DFT results

compound  space group  system  functional  mean atomic volume [Å³ per atom]  experimental value
Cd4Al2AsPN8  Pm, #6  -  mBEEF  13  -
FeScRuO5  P2_1/c, #14  -  r2SCAN+U  11  -
Ag3BiTe4  C2/m, #12  -  r2SCAN+rVV10  27  -
CrFe5  Cmmm, #65  -  r2SCAN meta-GGA  12  -
DyPt2Si2  I4/mmm  -  r2SCAN meta-GGA  17  -
Hf4CO2N  P4/mmm, #123  -  MACE-MPA-0 (machine-learned potential)  12  -
Hg5Mg2Te7  R-3m, #166  -  r2SCAN meta-GGA  28  -
Al2VO5  C2/c  -  r2SCAN+U+rVV10  9  -
Zr3NiO  Cmcm, #63  +1% [100] uniaxial strain  r2SCAN meta-GGA  16  -
Sr3Mg2Sb4  C2/m  -  r2SCAN+rVV10  32  -
Cs2NaLuBi2  Ibam  -  r2SCAN+rVV10  42  -
V6C3N  R3  -  r2SCAN meta-GGA  10  -
tetragonal LaC2  I4/mmm, #139  -  DFT (PBEsol)  16  volume 16.95 Å³/atom (diffraction)
Si7C  Amm2  -  r2SCAN meta-GGA  17  -
SrYMg4Pt2  Amm2, #38  -  HSE06 hybrid DFT  23  -
BaSrCu2Si4  Amm2  1 + 1 superlattice  r2SCAN+D4  20  -
FeCoNi  I4mm  -  r2SCAN meta-GGA  11  -
AlI3  P2_1/c, #14  -  revPBE+D3  39  volume 41.17 Å³/atom (diffraction)
Sc2Co3Ge5  C2/c, #15  -  r2SCAN meta-GGA  15  -
Li2TiCrS4  P2/m, #10  -  r2SCAN meta-GGA  16  -
BaMg2O3  Immm, #71  P = 8 GPa  rMS-RPBEl  13  -
Pd3Pt2Cu3  Immm, #71  -  r2SCAN meta-GGA  14  -
YAgHgCd  F-43m, #216  -  r2SCAN meta-GGA  22  -
Pb3CdSnS5  R3m  -1% uniaxial strain along [0001]  HSE06 hybrid DFT  25  -